DFT results

r2SCAN + spin-orbit coupling gives electrons in Ca11Al14O32 (C2) a Seebeck coefficient α for a doping density of 1e+18/cm³ at 600 K of -505 uV/K, a Seebeck coefficient α for a doping density of 1e+19/cm³ at 600 K of -309 uV/K and a Seebeck coefficient α for a doping density of 1e+20/cm³ at 600 K of -134 uV/K. r2SCAN+U predicts that the Nb9WO25 (10-1) surface (C2, monoclinic) (O-terminated, with Nb, O (out of NbO), half a layer of O, Nb (out of NbO), O, O and O beneath) has a mean tensile surface stress (τ11 + τ22)/2 of 2.1 N/m. Experimentally, CsPbCl3 (Pm-3m) has a bulk modulus of 20.5 GPa (cubic perovskite, 323 K, adiabatic, from single-crystal constants, pulse ultrasonic elastic constants). revPBE gives cubic CsPbCl3 (Pm-3m, cubic) a compression modulus of 19 GPa. r2SCAN+rVV10 gives a film of Pmn21 WTe2(001) on Fd-3m SrPd2(111) a W_sep of 1.28 J/m^2, a shortest film–substrate distance of 2.54 angstrom and a ΔΦ (film relative to the substrate) of 1.79 eV. r2SCAN+D3(BJ) predicts that a 2D sheet of InSb2Te4 (180°-twisted bilayer with Te directly above non-interfacial Te) has a unit-cell edge length a of 4.288 angstrom, a mean nearest-neighbour distance of 3.029 angstrom, a z_max − z_min of the atomic positions of 24.95 angstrom and a distance between the centres of the two layers of 13.95 angstrom. rVV10 gives W4AlC2As (P-6m2, hexagonal) a DOS near EF (about ±0.2 eV) of 0.593 states/eV per atom. r2SCAN+rVV10 predicts that non-crystalline ZrO2-La2O3 (25 mol% La2O3, balance ZrO2) (remark: a learned potential made the glass) has a density ρ of 5.76 g/cc. HSE06 gives AcNb6Cl18 (R-3) a calculated bandgap energy of 0.67 eV. In the lab, Zn3As2O6 (Pbam) shows a density of 4.27 g/cm³ (reinerite, specific gravity). r²SCAN gives Zn3As2O6 (Pbam, orthorhombic) a density ρ of 4.26 g/cc, a formation energy with respect to competing phases of -28 meV/atom and a cohesive energy per atom of 3.99 eV atom⁻¹. r²SCAN gives FeCo2Ir (Fm-3m, cubic) a net spin moment of 2.01 Bohr magnetons per atom. r²SCAN gives ZrTi2Zn3 (P4/mmm, tetragonal) an elastic tensor component C11 of 141 GPa, an elastic tensor component C12 of 98.4 GPa, an elastic tensor component C13 of 98.9 GPa, an elastic tensor component C33 of 147 GPa, an elastic tensor component C44 of 95.1 GPa and an elastic tensor component C66 of 99.9 GPa. r²SCAN gives VFe2Al5 (I4/mmm, tetragonal) an elastic tensor component C11 of 214 GPa, an elastic tensor component C12 of 111 GPa, an elastic tensor component C13 of 93.6 GPa, an elastic tensor component C33 of 185 GPa, an elastic tensor component C44 of 106 GPa and an elastic tensor component C66 of 143 GPa. r²SCAN gives DyP5 (P21/m, monoclinic) a phonon contribution to the Helmholtz free energy (T = 50 K) of 50 meV/atom, a phonon contribution to the Helmholtz free energy (T = 100 K) of 48 meV/atom, a phonon contribution to the Helmholtz free energy (T = 200 K) of 35 meV/atom, a phonon contribution to the Helmholtz free energy (T = 298 K) of 14 meV/atom, a phonon contribution to the Helmholtz free energy (T = 600 K) of -91 meV/atom and a phonon contribution to the Helmholtz free energy (T = 1000 K) of -288 meV/atom. r²SCAN predicts that ZnSe (R3m, rhombohedral) has a powder SHG coefficient of 14.3 pm/V, a maximum second-order NLO coefficient d for co-polarized fundamental and SH waves of 25.8 pm/V and a Miller's delta of 0.092 pm/V. In experiments on MoP (P-6m2), the volume is 14.35 Å³/atom (diffraction). r2SCAN-L predicts that MoP (Cmcm, orthorhombic) has a volume per atom of 14.3 Å^3/atom. r2SCAN+U predicts that RbVP2O7 (P21/c, monoclinic) has a mean Bader effective charge QB of Rb of 0.90 e, a mean Bader effective charge QB of V of 2.09 e, a mean Bader effective charge QB of P of 3.88 e and a mean Bader effective charge QB of O of -1.54 e. r²SCAN gives ScAu4Sn (P6/mmm, hexagonal) (in the YAu4Sn lattice) a DOS near EF (about ±0.2 eV) of 0.421 states/eV per atom. r2SCAN + spin-orbit coupling predicts that valence-band holes in BaGa4O7 (P63/m, hexagonal) has a Seebeck coefficient α for a doping density of 1e+18/cm³ at room temperature of 746 uV/K, a Seebeck coefficient α for a doping density of 1e+19/cm³ at room temperature of 548 uV/K, a Seebeck coefficient α for a doping density of 1e+20/cm³ at room temperature of 351 uV/K and a Seebeck coefficient α for a doping density of 1e+21/cm³ at room temperature of 164 uV/K. r²SCAN gives Na3Ga(HPO4)(PO4)(OH) (C2/m, monoclinic) an effective hole mass parallel to b of 27 m_e and a mh* (8° from c*) of 35 m_e. r²SCAN gives Sc2NiGe2 (P4/mbm, tetragonal) a real part of the relative permittivity at 633 nm of 9.3 and an Im(ε) at 633 nm of 21. r2SCAN+rVV10 gives BiSeBr (P63mc, hexagonal) a volume per atom of 31.6 Å^3/atom. r²SCAN gives Zr3Pd4Bi2Sb2 (I-42m) an average QTAIM atomic volume of Zr of 15.5 Å³, an average QTAIM atomic volume of Pd of 23.0 Å³, an average QTAIM atomic volume of Bi of 29.7 Å³ and an average QTAIM atomic volume of Sb of 30.6 Å³. r2SCAN+rVV10 predicts that SrLaY2Se4 (P2/m, monoclinic) (remark: metallic, and in good metals electrons carry most of the heat) has a bulk-to-shear modulus ratio of 1.78, a vl of 4.72 km/s, a transverse speed of sound of 2.68 km/s, an average elastic wave velocity vm of 2.98 km/s, a TD of 299 K and a theoretical minimum κL of 0.64 W m⁻¹ K⁻¹. r²SCAN predicts that Sr2Au3Ge5 (Ibam, orthorhombic) has a distance between the nearest gold and germanium atoms of 2.54 angstrom, a first-neighbor distance r(Ge–Ge) of 2.63 angstrom and a distance between the nearest strontium and germanium atoms of 3.37 angstrom. HSE06 + spin-orbit coupling gives the Al0.0625Ga0.9375As0.1875Sb0.8125/InAs heterojunction, pseudomorphic on GaSb(001) a CBM of the second layer relative to the first layer of -0.694 eV, a VBM of the first layer relative to the second layer of 0.502 eV, a calculated Eg(first layer) of 0.454 eV and a calculated Eg(second layer) of 0.263 eV. r²SCAN predicts that CuCoTe2 (P-3m1, trigonal) has a maximum atomic magnetic moment μ_max of 1.16 μ_B, a Js of 0.00 T, a magnitude of the spin polarization at the Fermi level of 0.00 % and a lowest energy among non-FM spin configurations, referenced to FM of -17.6 meV per magnetic atom. PBEsol+U gives Ca2InIrO6 (P21/c, monoclinic) a highest polar longitudinal optical phonon frequency of 682 1/cm. r2SCAN+rVV10 shifted to the HSE06 gap gives BaS2 (I4/mcm, tetragonal) a refractive index for 589 nm light polarised normal to the c axis of 2.40 and a refractive index for 589 nm light polarised parallel to the c-axis of 2.20. r²SCAN gives MnFe (Pmmn, orthorhombic) a Vzz(Mn) of -1.11 ×10²¹ V/m², an EFG asymmetry (Mn) of 0.57, a size of the Mn NMR quadrupolar coupling CQ of 8.83 MHz, a highest nuclear quadrupole resonance frequency of manganese of 2.51 MHz, a Vzz(Fe) of 4.23 ×10²¹ V/m² and an EFG asymmetry (Fe) of 0.37. r2SCAN with HSE06 band edges predicts that the point defect N_{O} in calcium ferrite-type SrSc2O4 (Wyckoff position 4c at (0.29, 0.25, 0.84)) has a no-phonon line energy for electron trapping by the defect in charge state 0 of 3.25 eV. r²SCAN gives Mg5Ni3 (C2/c) a plasma frequency of 4.10 eV, a root-mean-square Fermi velocity of 5.04 ×10⁵ m/s, a bulk resistivity × electron mean free path of 15.3 ×10⁻¹⁶ Ω m², a lowest Drude plasma frequency of 3.77 eV, a maximum plasma energy ħω_p of 4.61 eV and a ρλ product along the best axis of 12.3 ×10⁻¹⁶ Ω m². r²SCAN predicts that Sr3N2 (C2/m, monoclinic) has a distance between the nearest strontium and nitrogen atoms of 2.49 angstrom.